Q: What does r2SCAN+U give for Zr11VO24 (P1, No. 1)?
A: The average electron effective mass is 25.00 mₑ.

Task: estimate the r2SCAN result for Sc4CoPt2Zn (R-3m).
Answer: avg. Bader vol. (Sc) 10.6 Å^3, avg. Bader vol. (Co) 19.2 Å^3, avg. Bader vol. (Pt) 29.0 Å^3 and avg. Bader vol. (Zn) 19.3 Å^3

Q: What does r2SCAN give for a (10-12) slab of Ca2NI (P6_3/mmc, No. 194) (outermost layer half a plane of Ca, subsurface CaI, from the bulk band edges)?
A: The surface IP is 3.8 eV.

Task: estimate the r2SCAN result for ScV2 (I4/mmm, No. 139) (remark: With all its spins parallel, the crystal lies 34 meV per spin above this order in r2SCAN, which is far less than in the model. So its spins don't follow the model, and none of these values can be relied on).
Answer: avg. spin mag. moment per V (own + induced) 1.71 Bohr magnetons

Q: What does HSE06+SOC give for p-type conduction in Y6WO12 (R-3, No. 148)?
A: The Seebeck coefficient at 300 K and a carrier concentration of 1e+18 cm⁻³ is 767 μV K⁻¹, the Seebeck coefficient at 300 K and a carrier concentration of 1e+19 cm⁻³ is 569 μV K⁻¹, the Seebeck coefficient at 300 K and a carrier concentration of 1e+20 cm⁻³ is 371 μV K⁻¹ and the Seebeck coefficient at 300 K and a carrier concentration of 1e+21 cm⁻³ is 179 μV K⁻¹.

Q: What does vdW-DF3-opt1 give for Zr3AuAl3Si2 (P-62m, No. 189)?
A: The formation enthalpy is -0.7 eV atom⁻¹.

Q: What does r2SCAN+rVV10 give for Ba2Pt3AuBi4 (P-4m2, No. 115)?
A: The free-carrier plasma frequency is 3.86 eV, the square root of the mean-square Fermi velocity is 5.66 ×10⁵ m/s, the figure of merit ρ0λ is 20.3 ×10⁻¹⁶ Ω m², the lowest free-carrier plasma energy is 2.38 eV, the highest plasma frequency ωp in any direction is 4.42 eV and the resistivity scaling figure of merit ρλ for the best axis is 16.1 ×10⁻¹⁶ Ω m².

Q: What does r2SCAN give for SrCuAl3 (I4mm, No. 107)?
A: The free-carrier plasma frequency is 5.61 eV, the square root of the mean-square Fermi velocity is 8.37 ×10⁵ m/s, the figure of merit ρ0λ is 13.3 ×10⁻¹⁶ Ω m², the lowest free-carrier plasma energy is 5.52 eV, the highest plasma frequency ωp in any direction is 5.66 eV and the resistivity scaling figure of merit ρλ for the best axis is 12.7 ×10⁻¹⁶ Ω m².

Task: estimate the rev-vdW-DF2 result for Ta substituting for W (next to 4 Ti and 10 W) in Ti2W7 (P-3m1) (1 in 28).
Answer: electronic density of states near the Fermi level (within about 0.4 eV) 0.743 states/eV per atom

Q: What does r2SCAN give for HfTaC2 (R-3m)?
A: The rigidity modulus is 220 GPa and the modulus of elasticity is 528 GPa.
As measured, HfTaC2 (alloy, Fm-3m) has a Young's modulus of 523.8 GPa.

Task: estimate the r2SCAN result for a film, in (11-20) orientation, of NiSn (t ≈ 14 Å, outermost Sn atoms replaced with Al) (remark: doubtful).
Answer: electronic density of states near the Fermi level (within about 0.2 eV) 0.426 states/eV per atom

Q: What does r2SCAN with HSE06 band edges give for a Cd vacancy in Cd2ZnS3 (Imm2, No. 44) (remark: further charges may be stable)?
A: The spectral width of the emission at T = 300 K (e⁻ capture, initial q = -1) is 0.39 eV.

Task: estimate the r2SCAN with HSE06 band edges result for Eu at the Sr position in Sr4Ta2O9 (P6_3/m, No. 176) (2b site (0, 0, 0)).
Answer: 0–0 transition energy for hole capture starting from charge state 0 3.42 eV, reorganization energy for hole capture by the q = 0 defect 0.66 eV, average phonon energy for hole capture in charge state 0 74 meV, classical nonradiative hole-trapping barrier (defect charge 0 before capture) 2.89 eV, PL peak position for radiative hole capture by the 0 charge state 2.76 eV and luminescence band width at 300 K for capture of a hole by the defect with charge 0 0.55 eV

Q: What does r2SCAN give for SrMg (C2/m, No. 12)?
A: The ρ × λ (worst axis) is 20.1 ×10⁻¹⁶ Ω m².

Q: What does r2SCAN give for β-LiErO2?
A: The max. polar LO freq. is 707 1/cm.

Q: What does r2SCAN+rVV10 give for AgCuPSe4 (I-4)?
A: The rigidity modulus is 6.7 GPa, the modulus of elasticity is 18.8 GPa, the Poisson's ratio is 0.41, the crystallographic density Dx is 5.06 g/cm³, the K is 34.1 GPa and the universal anisotropy factor AU is 2.8.